Simulation summary

In the lab, PdH (Fm-3m) shows a volume of 8.12 Å³/atom (diffraction). r2SCAN+rVV10 predicts that hexagonal PdH [P6₃/mmc] has a volume of 8.5 Å³ per atom.

DFT (PBE) predicts that Mn3Pd2O8 [C2/m] has a volume of 11.4 Å³ per atom.